crystal & symmetry & case & method & remark & result & lab value \\
\hline
CaGa6La5 & Cmmm, #65 & - & r²SCAN & - & atomic volume 26.4 A^3/atom & - \\
RhBr3 & C2/m & sheet, 1 layer & PET-MAD-S 1.6+D3(BJ) (machine-learned potential) & - & energy of cleavage 0.26 J/m^2 & - \\
As2SSe2 & C2/m, #12 & native S interstitial, at the defect's most favorable μ limit & r2SCAN+rVV10 with HSE06 band edges & further charges may be stable & formation energy (charge 0, Fermi level at VBM) 0.84 eV; formation energy (charge -2, Fermi level at VBM) 2.77 eV & - \\
CsScTe3 & Cc, #9 & - & r2SCAN+rVV10 & - & formation energy -1.09 eV/atom & - \\
Sr2ZnTaO6 & I4/m & - & r2SCAN+rVV10 & - & ρ 6.91 g/cc; E_coh 5.90 eV/atom; electronic DOS g(E_F) 0.321 per eV per atom & - \\
ZrCu3Al2 & P6/mmm & - & r²SCAN & - & 11 component of the elastic stiffness tensor in Voigt notation 237 GPa; 12 component of the elastic stiffness tensor in Voigt notation 88.5 GPa; 13 component of the elastic stiffness tensor in Voigt notation 71.0 GPa; 33 component of the elastic stiffness tensor in Voigt notation 275 GPa; 44 component of the elastic stiffness tensor in Voigt notation 85.0 GPa & - \\
NbPd2 & Immm, #71 & - & PBEsol+SOC & - & density of electronic states g(E) within roughly 0.2 eV on either side of the Fermi level 0.617 states/eV per atom & - \\
interface of SrZr0.5Ti0.5O3 with CaZr0.75Ti0.25O3, strained to SrTiO3 (001) & - & - & a dielectric-dependent hybrid + SOC & this method failed a lab check: barrier for electrons & conduction band offset (CaZr0.75Ti0.25O3 relative to SrZr0.5Ti0.5O3) 0.181 eV & - \\
diamond cubic Si & Fd-3m & interstitial Pt, in the growth that favours it most & r2SCAN with HSE06 band edges & further charges may be stable & formation energy with the Fermi level at midgap 2.49 eV & - \\
IPTe & P3m1, #156 & - & LDA & - & lowest zone-centre optic mode frequency (negative when imaginary) 91.15 1/cm & - \\
NbSSe5Ti2 & P3m1, #156 & under biaxial strain of +2% in the (0001) plane & HSE & - & density of electronic states g(E) within roughly 0.2 eV on either side of the Fermi level 0.298 states/eV per atom & - \\
BaC4Fe3O12 & R3, #146 & - & r2SCAN+U & - & 11 component of the elastic stiffness tensor in Voigt notation 129 GPa; 12 component of the elastic stiffness tensor in Voigt notation 133 GPa; 13 component of the elastic stiffness tensor in Voigt notation 63.9 GPa; 33 component of the elastic stiffness tensor in Voigt notation 89.2 GPa; 44 component of the elastic stiffness tensor in Voigt notation 2.1 GPa; 14 component of the elastic stiffness tensor in Voigt notation -20.8 GPa & - \\
K2Sb3Te6 & C2/m & - & r²SCAN & - & r2SCAN plasma frequency 1.93 eV; ρ(300 K) for 8 nm × 8 nm wire from r2SCAN 101.0 uOhm cm; phonon contribution to the resistivity at 77 K (Ziman formula, r2SCAN meta-GGA) 22.93 uOhm cm; electron transport lifetime τ_tr at room temperature (Drude model, r2SCAN) 12.8 fs; temperature coefficient of resistivity (TCR) due to electron-phonon scattering at room temperature, calculated with r2SCAN 0.341 % per K; resistivity anisotropy ρ_max/ρ_min (r2SCAN) 17.16 & - \\
Ga2In2S3Se2Te & P1, #1 & - & r²SCAN & - & atomic volume 27.3 A^3/atom & - \\
MgO2Sr & P4/nmm, #129 & - & GGA-PBEsol & - & orientationally averaged electronic relative permittivity ε_r,∞ 3.682; directionally averaged long-wavelength refractive index 1.919; linear birefringence (e-ray index minus o-ray index) 0.071 & - \\
Ag3Pt2 & R-3m, #166 & - & r²SCAN & - & bulk modulus B_0 165 GPa & - \\
Ce5Hf2O12 & C2/m & - & r2SCAN+U & - & calculated E_gap 0.00 eV & - \\
R-niobium(V) oxide & C2/m, #12 & under biaxial strain of +2% in the (010) plane & MACE-MPA-0+D3(BJ) (machine-learned potential) & - & atomic volume 14.8 A^3/atom & unstrained Nb2O5 (C2/m): volume 14.64 Å³/atom (diffraction) \\
Zn3V2O8 & P-1 & at 15 GPa & Hartree-Fock & - & lowest zone-centre optic mode frequency (negative when imaginary) -54.21 1/cm & - \\
La2PN & P2/c & - & r²SCAN & - & r.m.s. amplitude of vibration of lanthanum parallel to the a axis at 298 K 0.091 Å; square root of the b-axis mean-square displacement of La at 298 K 0.090 Å; root-mean-square displacement of lanthanum along the c axis at 298 K 0.083 Å; r.m.s. amplitude of vibration of phosphorus parallel to the a axis at 298 K 0.092 Å; square root of the b-axis mean-square displacement of P at 298 K 0.091 Å; root-mean-square displacement of phosphorus along the c axis at 298 K 0.089 Å & - \\
BeLa3LuS7 & P63, #173 & 600 K & r²SCAN & - & phononic part of the thermal conductivity 1.0 W/m-K; isotopically pure κ_ph 1.0 W/m-K; phonon thermal conductivity for a grain size of 100 nm 0.86 W/m-K; lattice heat diffusivity 0.61 mm²/s; constant-volume heat capacity 1.70 MJ/(m³ K); anharmonic linewidth/frequency (heat-capacity-weighted, %) 4.8 & - \\
Cr2O8PaTi & I-4m2, #119 & - & r2SCAN+U & - & NN Cr–O separation 1.76 Å; NN Ti–O separation 2.07 Å; NN Pa–O separation 2.16 Å & - \\
Cs3DyS6Y2 & C2/m, #12 & - & HSE & 4f levels left out & calculated minimum direct energy gap 3.38 eV & - \\
CGaV2 & P63/mmc, #194 & - & r²SCAN & - & density of electronic states g(E) within roughly 0.2 eV on either side of the Fermi level 0.568 states/eV per atom & - \\